First-principles data

At the r²SCAN+rVV10 level, CdNpO2(TeO3)2 (space group C2/m) shows a nearest neighbours (Np–O) of 1.78 Å, a nearest neighbours (Te–O) of 1.85 Å and a nearest neighbours (Cd–O) of 2.22 Å.
According to r²SCAN, Hf6MoPt (space group I4/mmm) has a resistivity times mean free path along worst axis of 20.8 ×10⁻¹⁶ Ω m².
At the r²SCAN level, AgCu3O4 (space group P4_2/m) (remark: may be too low, without LO-TO splitting) shows a highest phonon frequency of 634 cm-1.
According to r²SCAN, Cs4Hg3Zn3Ge2Se12 (space group C2/c) has a magnetic moment of 0.00 μB/atom.
At the GGA-PBEsol level, vanadium diboride (space group P6_3/mmc) shows a volume of 8.2 Å³/atom. Experiment gives VB2 (P6/mmm) a volume of 7.82 Å³/atom (diffraction).
At the r²SCAN level, Ti3RhAl2N (space group Fd-3m) shows a permittivity at 633 nm (ε1) of -3.4 and a permittivity at 633 nm (ε2) of 17.
According to r²SCAN+U+rVV10, Cs4MnGe3Br12 (space group Im-3m) has a mean Bader charge (Cs) of 0.86 e, a mean Bader charge (Mn) of 1.35 e, a mean Bader charge (Ge) of 1.01 e and a mean Bader charge (Br) of -0.65 e.
At the r²SCAN level, ZrAgZn2 (space group Cmcm) shows an absorption of a small sphere in water (400 to 700 nm) of 16 μm²/μm³ and an absorption of a small sphere in water (700 to 1350 nm) of 5.7 μm²/μm³.